The electron affinity of copper is 1.24 eV.

The element phosphorus has an electron affinity of 0.75 eV.